Simulation summary

crystal; space group; system; theory; remark; result; lab value
RhIrAl2; P4/mmm; -; r²SCAN; -; magnetic moment 0.00 μB/atom; -
Na₂Si₂O₅; Ccc2; -; r²SCAN; -; electronic dielectric permittivity εel (r2SCAN meta-GGA) 2.24; -
Os₄EuB₄; P4₂/nmc; -; GGA-PBE; -; "volumetric mass density 14.52 g/cm3; E_hull (compound itself excluded from the hull) 154 meV per atom; energy of cohesion 6.89 eV per atom; DOS at the Fermi level 1.00 per eV per atom"; -
CaSr₂AsBr₃; P4/mmm; -; LAK; -; "hole effective mass (harmonic mean over directions) 0.432 m_0; enthalpy of mixing ΔH_mix from the Pm3̄m end members Ca₃AsBr₃ and Sr₃AsBr₃ 18.37 meV per atom"; -
silicon containing 10^19.3 boron atoms per cm³ and grown at 900 °C; -; -; VASP (PBEsol); -; "common logarithm of the number of holes per cubic centimeter 19.30; acceptor depth 0.0263 eV; log₁₀ of the solute saturation concentration in cm⁻³ 19.70; dopant supersaturation -0.109 eV"; -
ZrGeSi₂O₈; Imm2; -; GGA-PBEsol; -; theoretical bandgap 2.61 eV; -
Be; P63/mmc; -; r²SCAN; -; mean atomic volume 7.9 Å3/atom; volume = 8.11 Å³/atom (diffraction)
Sb₄S₃SeTe₂; Pm; sheet, 2 monolayers; PBE+D3(BJ); doubtful; cleaving energy 0.39 J/m2; -
Na2MgP; P4/nmm; -; r²SCAN+rVV10, for the best-conducting or the mean polarisation; -; "photon energy for an interband contribution of 1 to the imaginary permittivity (light polarized along the best-conducting direction or polarization-averaged) 1.48 eV; first plasmon energy Ep (best-conducting or mean polarisation) 1.28 eV"; -
PrZn2; Imma; -; PBEsol, at 300 K with vibrations; -; atomic volume at room temperature with phonon contributions (PBEsol) 20.99 Å3/atom; -
AlGa₂N₃; P3m1; -; GW (G0W0 from PBE); -; theoretical bandgap 3.61 eV; AlGa2N3 (alloy, P63mc): band gap = 4.09 eV (film, photoluminescence peak)
TaTl₂CsS₄; P4̄2₁c; -; r²SCAN; -; "volumetric mass density 5.59 g/cm3; E_hull (compound itself excluded from the hull) 3 meV per atom; energy of cohesion 4.14 eV per atom"; -
CdRb₄Br₆; R3̄c; -; r²SCAN+rVV10; -; mean atomic volume 35.5 Å3/atom; volume = 36.26 Å³/atom (diffraction)
Mn₂KSbTe; I4mm; -; r²SCAN+rVV10; -; "volumetric mass density 4.64 g/cm3; E_hull (compound itself excluded from the hull) 6 meV per atom; energy of cohesion 3.26 eV per atom"; -
Mo₂PbBaO₈; I4̄; -; GGA-PBEsol; -; "volumetric mass density 5.931 g/cm3; average distance from each atom to its closest neighbor 1.923 Å; cell parameter a 5.509 Å; unit-cell parameter c 12.26 Å; mean Ba–neighbor distance (8 nearest neighbors) 2.697 Å; mean Pb–neighbor distance (8 nearest neighbors) 2.641 Å"; -
Fe₂Mn₃B₂; C2/c; transition: Curie; PBE force theorem; -; θCW (magnetic force theorem) 481 K; -
Ni₂NaS₂; I4/mmm; -; r²SCAN; -; mean atomic volume 16.3 Å3/atom; -
In₅PdPr; P4/mmm; -; PBEsol, quasi-harmonic to first order; -; "average linear thermal expansion coefficient at room temperature (PBEsol) 15.1 ppm/°C; average αL (PBEsol, 300–1000 K) 15.5 ppm/°C; mode-averaged Grüneisen parameter at room temperature calculated with the PBEsol functional 1.83; αV BT (300 K, PBEsol) 3.16 MPa/K"; -
rhombohedral Al₄C₃; R3̄m; -; r²SCAN+D4; -; theoretical bandgap 1.68 eV; band gap = 2.3 eV (single crystal, optical absorption)
MgIn2S4; I-4; -; r²SCAN; -; mean atomic volume 25.6 Å3/atom; MgIn2S4 (Fd-3m): volume = 21.80 Å³/atom (diffraction)
InHg₂NaO₄; C2/m; -; HSE06; -; theoretical bandgap 2.77 eV; -
Al₄Ba₃Si₂; P6̄2m; -; r²SCAN; -; "volumetric mass density 3.64 g/cm3; E_hull (compound itself excluded from the hull) 0 meV per atom; energy of cohesion 3.73 eV per atom; DOS at the Fermi level 0.51 per eV per atom"; -
AlTi₂N; P6₃/mmc; +1% (0001) biaxial strain, out-of-plane dimension fixed; GGA-PBEsol; doubtful; "300 K lattice-scattering resistivity in the basal plane 17.51 μΩ cm; ρph(300 K) along c 22.94 μΩ cm; EPC constant λ 0.269; 300 K electron mean free path 8.296 nm"; unstrained AlTi2N (MAX phase, P63/mmc): resistivity = 25 μΩ cm (300 K, residual resistivity ratio 8.5)
Pt₂RbB₂; C2/m; wavelength: 633, thickness: 10; GGA-PBEsol; -; "CIE b* -11; C* 11; flat-surface solar absorptance 70 %; visible light transmittance of a film 10 nm thick 78 %; width of the photon-energy interval showing hyperbolic behaviour 0.85 eV; polarization-dependent reflectance difference (633 nm) 4 points"; -